Simulation summary

wolframite indium tantalate (space group P2/c, #13)
functional: DFT-HSE06
lattice constant b: 5.793 Å
lattice constant c: 5.160 Å
cell angle β: 91.38 degrees
expt.: b = 5.777 Å (powder XRD, on the paper's own axes)